{"compound": "HgLa3Li3Tl2", "space_group": "P-62m", "method": "DFT (r2SCAN)", "maximum local moment m_max [μB]": 0.11, "magnetization [T]": 0.08, "abs((N_↑ − N_↓)/(N_↑ + N_↓)) at E_F [%]": 3, "FM stabilisation energy against the most favourable competing order [meV per magnetic atom]": 8}
{"compound": "magnesium-doped GaSe with a dopant concentration of 10^18.6 cm⁻³, annealed at 575 °C after growth at 900 °C, an anion share of 1 and a hydrogen partial pressure of 10^−2 bar", "method": "VASP (PBEsol with hybrid band edges)", "log10 hole carrier concentration (cm-3)": 15.22, "acceptor ionization energy [eV]": 0.225, "base-10 logarithm of the equilibrium solubility in cm⁻³": 17.27}
{"compound": "MoO6Pb2Zn", "space_group": "R3m", "method": "DFT (r2SCAN)", "calculated E_gap [eV]": 2.2}
{"compound": "CaZr3Se6Cl2", "space_group": "R-3m", "method": "r²SCAN+rVV10", "magnetization M [Bohr magnetons per atom]": 0.0}
{"compound": "Ag3KSe2", "space_group": "C2/m", "observed": "optical gap = 1.0 eV (roughly, an indirect gap, at an unstated temperature, by UV–vis spectroscopy)", "method": "DFT (r2SCAN)", "calculated E_gap [eV]": 0.3}
{"compound": "Li2Sb", "space_group": "Pmmn", "method": "DFT (r2SCAN)", "ΔE_f [eV per atom]": -0.7}
{"compound": "potassium diselenide (K2Se2)", "space_group": "Cmce", "method": "r²SCAN+rVV10", "ΔE vs. competing phases [meV atom⁻¹]": 26}
{"compound": "Rb3Sb2Br9", "space_group": "P-3m1", "method": "r²SCAN+rVV10", "density ρ [g/cm3]": 4.07, "ΔE vs. competing phases [meV atom⁻¹]": 14, "cohesive energy E_c [eV per atom]": 2.80}
{"compound": "erbium oxyselenide (Er2O2Se)", "space_group": "P-3m1", "method": "DFT (PBE)", "remark": "4f levels left out", "calculated E_gap [eV]": 2.2}
{"compound": "half-Heusler titanium cobalt antimonide", "system": "-1.2% (001) biaxial strain", "method": "DFT (PBEsol)", "remark": "doubtful", "m_e* [m0]": 2.05}
{"compound": "Ga3N2P", "space_group": "P3m1", "method": "DFT (PBEsol)", "mean atomic volume [Å3/atom]": 14}
{"compound": "KSnP", "space_group": "P63mc", "method": "DFT (PBEsol)", "density ρ [g/cm3]": 3.623, "average distance from each atom to its closest neighbor [Å]": 2.810, "lattice parameter a [Å]": 3.969, "length of lattice vector c [Å]": 12.68, "mean P-site bond distance (CN = 3) [Å]": 2.622}
{"compound": "PdAl", "space_group": "P213", "method": "DFT (PBE)", "DOS within ~0.2 eV of E_F [states/eV per atom]": 0.253}
{"compound": "KTaO3", "space_group": "Pm-3m", "system": "at 10 GPa", "observed": "KTaO3 (Pm-3m) at ambient pressure: smallest direct gap = 4.15 eV (295 K, spectroscopic ellipsometry)", "method": "HSE06@PBE", "calculated minimum direct energy gap [eV]": 4.619}
{"compound": "Ca3O4Sr", "space_group": "Pm-3m", "method": "PET-OMAD-S (machine-learned potential)", "G_H [GPa]": 71.30, "aggregate Young's modulus Y (VRH) [GPa]": 174.5, "maximum phonon frequency at Γ (simulation cell) [cm-1]": 392.8, "mixing enthalpy with respect to Fm-3m SrO and Fm-3m CaO [meV atom⁻¹]": 40.29, "Hill-averaged Poisson ratio": 0.223, "v_L (polycrystal) [km s⁻¹]": 7.159}
{"compound": "InGaZnO4", "space_group": "R3m", "system": "(11-20) surface, 6.6 Å film", "method": "DFT (PBEsol)", "surface EA [eV]": 4.7}
{"compound": "CdScZr", "space_group": "I4mm", "method": "anisotropic Eliashberg theory in PBEsol", "T_c obtained by solving the anisotropic Eliashberg equations [K]": 0.0}
{"compound": "CsRb2LuF6", "space_group": "P21/c", "method": "DFT (r2SCAN)", "ΔE_f [eV per atom]": -3.5}
{"compound": "IIn2LiTe3", "space_group": "Cm", "method": "r²SCAN+rVV10", "ΔE_f [eV per atom]": -0.7}
{"compound": "α-gallium oxide", "space_group": "R-3c", "observed": "a = 4.979, c = 13.429 Å (α (corundum type), 297 K, X-ray diffraction)", "method": "DFT (PBEsol)", "lattice parameter a [Å]": 5.000, "length of lattice vector c [Å]": 13.45}
{"compound": "La4PtZn", "space_group": "Pmn21", "method": "DFT (r2SCAN)", "mean atomic volume [Å3/atom]": 30}
{"compound": "AsI2SbTe2", "space_group": "P3m1", "method": "r²SCAN+rVV10", "density ρ [g/cm3]": 5.74, "ΔE vs. competing phases [meV atom⁻¹]": 11, "cohesive energy E_c [eV per atom]": 2.48}
{"compound": "wurtzite beryllium sulfide", "space_group": "P63mc", "method": "DFT (PBEsol)", "remark": "without LO-TO splitting", "highest-frequency Γ mode without LO–TO splitting [cm-1]": 610}
{"compound": "CrFeMn2O6", "space_group": "R3", "method": "DFT (r2SCAN)", "maximum local moment m_max [μB]": 3.67, "magnetization [T]": 0.71, "FM stabilisation energy against the most favourable competing order [meV per magnetic atom]": -157}